DFT results

- tetragonal AlInP$_2$ (112) [zincblende (110)]/columbite-type CaNb$_2$O$_6$ (100) interface: r2SCAN+rVV10 with HSE06 band edges ΔE$_v$ (AlInP$_2$ relative to CaNb$_2$O$_6$) 2.08 eV, ΔE$_c$ (AlInP$_2$ relative to CaNb$_2$O$_6$) -1.01 eV
- triclinic SeTe (P1): r2SCAN+rVV10 and r2SCAN (remark: signs depend on the cell's orientation) piezoelectric coefficient d$_{21}$ -4.3 pC/N, piezoelectric coefficient d$_{22}$ 19.4 pC/N, piezoelectric coefficient d$_{23}$ -2.4 pC/N, piezoelectric coefficient d$_{24}$ 1.6 pC/N, piezoelectric coefficient d$_{25}$ -37.1 pC/N, piezoelectric coefficient d$_{26}$ 95.0 pC/N
- GaCr4S8 (F-43m): DFT (r2SCAN) average volume per atom 19 Å³ per atom
- orthorhombic La$_3$N$_2$Sb (Pmmn), free carriers (electrons): HSE06+SOC thermoelectric power at 900 K and a carrier density of 1e+18 cm⁻³ 11 μV K⁻¹, thermoelectric power at 900 K and a carrier density of 1e+19 cm⁻³ -108 μV K⁻¹, thermoelectric power at 900 K and a carrier density of 1e+20 cm⁻³ -144 μV K⁻¹
- Fe7Ni (I4/mmm): DFT (r2SCAN) fractional change in magnetic moment per fractional change in volume 0.48, modulus of hydrostatic compression 184 GPa
- orthorhombic O$_4$SiV$_2$ (Pnma): r2SCAN+U and HSE06 frequency of the strongest IR mode 954 1/cm, IR intensity of the most intense mode 801 km/mol, sum of IR intensities 3892 km/mol, highest polar longitudinal optical phonon frequency 1042 1/cm
- BaRh2Ga (R-3m): DFT (r2SCAN) d$_{NN}$(Rh–Ga) 2.57 angstrom, d$_{NN}$(Ba–Rh) 3.00 angstrom
- monoclinic Ba$_2$Sn$_2$Zn (C2/m): DFT (r2SCAN) ε′(633 nm) 6.3, ε″(633 nm) 16
- Ta2NbRe2 (I4/mmm), (105) surface: DFT (r2SCAN) surface formation energy 3.1 J m-2
- cubic BaCu$_3$Se$_3$ (Pm$\bar{3}$n): DFT (r2SCAN) L* (CIELAB colour) 53, a* -4, CIELAB b* -16, chroma C* 17
- orthorhombic Ag$_2$AlZn (Pmm2): DFT (r2SCAN) interband ε$_2$ at 3 eV 9.7, interband ε$_2$ at 5 eV 3.4
- wolframite-type MgO$_4$W: evGW0 calculated electronic band gap 5.7 eV; vs experiment: band gap 4.06 eV (wolframite, monoclinic)
- tetragonal F$_6$Li$_2$Pd (P4$_2$/mnm), T/K = 300: DFT (r2SCAN) median MFP of heat-carrying phonons 10 nm, median group velocity of heat-carrying phonons 2.5 km/s, median relaxation time τ of the heat carriers 3.6 ps
- AgMg4(AsO4)3 (I-42d): DFT (r2SCAN) hole effective mass in the ab plane 6.7 m₀
- half-Heusler FeTeZr: r2SCAN+SOC (remark: The undoped crystal's own electrons and holes change the coefficient by 10 μV/K or more up to 10¹⁸ per cm³ at 900 K, and the second set's often at heavier doping and lower temperature too. Those values hang on the gap, and on giving electrons and holes the same relaxation time. r2SCAN usually makes a gap too narrow. HSE06 gives these bands a gap of 1.77 eV) 900 K conductivity-to-relaxation-time ratio (undoped) 0.011 ×10¹⁸ per Ω m s
- orthorhombic Ba$_4$Cl$_6$Se (Imm2): r2SCAN+rVV10 shifted to the HSE06 gap direct absorption onset at α = 1 μm⁻¹ 3.81 eV, calculated absorption threshold measured from the band-gap energy 0.15 eV, direct absorption onset at α = 10 μm⁻¹ 5.16 eV, coefficient of direct absorption for 589 nm light 0.00 per μm, theoretical maximum power conversion efficiency of a 0.5 μm thick solar cell from direct absorption 0.3 %